Simulation summary

When ilmenite-type zinc metatitanate is calculated with r2SCAN meta-GGA, the electron polaron level depth (E_CBM − ε_pol) is 1.31 eV and the energy gain on self-trapping of an excess electron is 0.50 eV.

We ran r2SCAN+U on Sr₄CoMn₂O₉ (P1, triclinic) (remark: without LO-TO splitting) and found that its highest optical phonon frequency at Γ is 711 cm^-1.

When Nb₃Ru₄Cu (I4/mmm, tetragonal) is calculated with vdW-DF-cx, the density of states N(E) averaged over approximately E_F ± 0.2 eV is 0.364 states/eV per atom.

We ran r2SCAN+rVV10 on (H₃O)NO₃·2H₂O (P2₁2₁2₁, orthorhombic) and found that its effective mass of electrons is 7.20 mₑ.

When Ba3HfSn2O9 (P-3m1) is calculated with r2SCAN meta-GGA, the relative change in cell parameter a (%) for a relative volume change of 1% is 0.33 and the percent change in lattice parameter c per 1% change in volume is 0.33.

We ran r2SCAN+rVV10 on C16H16N2O5S (P21) and found that its C 2p electron count per atom (filled states) is 2.8, its centre of gravity of the occupied C 2p states with respect to the top of the valence band is -4.47 eV, its H 1s electron count per atom (filled states) is 0.7, its centre of gravity of the occupied H 1s states with respect to the top of the valence band is -5.23 eV, its O 2p electron count per atom (filled states) is 4.6 and its centre of gravity of the occupied O 2p states with respect to the top of the valence band is -3.41 eV.

We ran PET-MAD-S 1.6 (machine-learned potential) on Cd₃Sb₂S₄Te₂ (R-3m, rhombohedral) (remark: doubtful: it includes the strain energy of another functional's geometry) and found that its formation enthalpy is -0.5 eV per atom.

When Ba2Ga2Sn3 (C2/m) is calculated with r2SCAN meta-GGA, the R at λ = 450 nm is 54 %, the R at λ = 550 nm is 57 %, the R at λ = 633 nm is 53 % and the R at λ = 650 nm is 52 %.

We ran r2SCAN+rVV10 on TlCuThSe₃ (Cmcm, orthorhombic) and found that its theoretical energy gap is 1.9 eV.

We ran HSE06 hybrid DFT on VW₂C₂ (Immm, orthorhombic) and found that its lowest q = 0 optical phonon frequency ν_opt (minus sign if imaginary) is 146.2 cm^-1.

When BaLa₂Se₃ (P-3m1, trigonal) is calculated with HSE06 hybrid DFT, the formation enthalpy is -2.2 eV per atom.

When alpha′-Ag₃In (ε_[111] = -0.5%, uniaxial) is calculated with HISS (remark: doubtful: the k-mesh, or the interpolation on it, may be too coarse), the cell volume per atom is 19 A^3/atom. Experiment gives unstrained Ag3In (Pm-3m) a volume of 17.79 Å³/atom (diffraction).

We ran HSE06 hybrid DFT on L10 TaIr and found that its elastic modulus C13 is 210.7 GPa, its elastic modulus C33 is 536.4 GPa, its elastic modulus C44 is 145.5 GPa, its Poisson's ratio (Hill) is 0.326, its isotropic aggregate V_P is 4.849 km s⁻¹ and its speed of sound (shear waves, polycrystal) is 2.462 km s⁻¹.

When MgV₄Ru₅ (P4/mmm, tetragonal) is calculated with r2SCAN meta-GGA, the lightness (L*) is 84, the CIELAB a* (+ red, − green) is -1, the b* value is -1 and the metric chroma C*_ab is 1.

When Mn₂Cm₂O₇ (Fd-3m, cubic) is calculated with r2SCAN+U, the percentage of solar radiation absorbed by an opaque slab is 74 %, the luminous transmittance T_lum for a 10 nm thin film is 63 % and the mean interband ε″ (800–2500 nm) is 4.4.

We ran r2SCAN meta-GGA on CuZn(SO₄)₂ (P2₁/c, monoclinic) and found that its electron effective mass for density of states calculations is 13 mₑ, its electron effective density of states (Nc) at 300 K is 1.2e+21 cm^-3, its E(next same-spin CB) − E(lowest CB) is 3.70 eV, its effective mass of holes is 3.8 mₑ, its hole DOS effective mass is 6.1 mₑ and its hole effective density of states (Nv) at 300 K is 3.8e+20 cm^-3.

When a dilute As impurity in type-I clathrate Ba₄Si₂₃ is calculated with r2SCAN meta-GGA (remark: it replaces Ba; with a chemical potential of -1.37 eV for the replaced atom), the heat of solution ΔH_sol from the pure element is -0.67 eV.

We ran PET-OMat-S+D3(BJ) (machine-learned potential) on 3R-tungsten disulphide (+1.2% shear deformation between [11-20] and [1-100]) and found that its lowest q = 0 optical phonon frequency ν_opt (minus sign if imaginary) is 292.0 cm^-1.

We ran r2SCAN meta-GGA on MgSiAsP (Cc, monoclinic) and found that its Fröhlich binding energy for holes is 14 meV and its electron polaron binding energy (Fröhlich model) is 13 meV.

When HfFe₂P₂ (P2₁/m, monoclinic) is calculated with r2SCAN meta-GGA, the cell volume per atom is 13 A^3/atom.

We ran r2SCAN meta-GGA on CuGaF₆ (R-3, rhombohedral) and found that its VB1–VB2 splitting in the spin channel of the VBM is 0.00 eV.

We ran r2SCAN+U with spin–orbit coupling on hole-type charge carriers in Ca₂Ni₃O₈ (C2/m, monoclinic) (remark: The undoped crystal's own electrons and holes change the coefficient by 10 μV/K or more up to 10¹⁹ per cm³ at 900 K, and the second set's often at heavier doping and lower temperature too. Those values hang on the gap, and on giving electrons and holes the same relaxation time. HSE06 gives these bands a gap of 2.47 eV) and found that its absolute Seebeck coefficient S(T = 300 K) at doping level N = 1e+18 cm⁻³ is 691 μV K⁻¹, its absolute Seebeck coefficient S(T = 300 K) at doping level N = 1e+19 cm⁻³ is 493 μV K⁻¹, its absolute Seebeck coefficient S(T = 300 K) at doping level N = 1e+20 cm⁻³ is 294 μV K⁻¹ and its absolute Seebeck coefficient S(T = 300 K) at doping level N = 1e+21 cm⁻³ is 102 μV K⁻¹.

We ran r2SCAN+rVV10 fit to orders, Monte Carlo on CrSeAt (Pmmn, orthorhombic) and found that its T_C from J_ij fitted to energies of spin configurations is 206 K.

We ran r2SCAN meta-GGA on Nb2W6Mn (P-3m1) and found that its formation enthalpy is 0.1 eV per atom.

We ran HSE06 hybrid DFT on a neutral In-on-Ir antisite defect (InIr) in Ba₃Ir₄In₄ (I-42m, tetragonal) (supercell size: 33 atoms) and found that its density of states N(E) averaged over approximately E_F ± 0.4 eV is 0.517 states/eV per atom.

We ran HSE06 hybrid DFT on the (01-12) ilmenite-type nickel(II) titanate surface (O-terminated, with O and NiTi beneath, from the bulk band edges) and found that its surface IP is 7.3 eV.

We ran HSE06 hybrid DFT on a missing Ba atom (VBa) in Ba₄Ti₃O₁₀ (Fmm2, orthorhombic) (8c site (0, 0.2, 0.0)) and found that its (0/2−) charge transition level above the VBM is 0.82 eV and its (0/2−) charge transition level below the CBM is 3.02 eV.

When Sr₆MgRu₂O₁₂ (C2/m, monoclinic) (at 300 kelvin) is calculated with r2SCAN meta-GGA, the phonon thermal conductivity in the a direction inside one 100 nm grain is 2.3 W/mK, the lattice thermal conductivity along the b axis within a single 100 nm grain is 2.9 W/mK and the intragrain lattice thermal conductivity along c for a grain size of 100 nm is 2.3 W/mK.

We ran HSE06 with spin–orbit coupling on hole-type charge carriers in ordered ZnSnSb₀.₅P₁.₅ (C2, monoclinic) and found that its absolute Seebeck coefficient S(T = 600 K) at doping level N = 1e+18 cm⁻³ is 512 μV K⁻¹, its absolute Seebeck coefficient S(T = 600 K) at doping level N = 1e+19 cm⁻³ is 322 μV K⁻¹, its absolute Seebeck coefficient S(T = 600 K) at doping level N = 1e+20 cm⁻³ is 170 μV K⁻¹ and its absolute Seebeck coefficient S(T = 600 K) at doping level N = 1e+21 cm⁻³ is 73 μV K⁻¹.

We ran r2SCAN meta-GGA on BaAl4S7 (Pmn21) and found that its m*_h,∥c is 1.4 mₑ, its m_h* (∥ b) is 1.7 mₑ and its hole effective mass along the a axis is 9.2 mₑ.

When Li₂AgP₂O₇ (C2/c, monoclinic) is calculated with r2SCAN meta-GGA, the convex hull distance ΔE_hull is 0.0 meV/atom, the E_coh is 4.83 eV per atom and the mass density is 3.14 g cm⁻³.

When Li₂TlInF₆ (R-3, rhombohedral) is calculated with r2SCAN meta-GGA, the formation enthalpy is -2.7 eV per atom.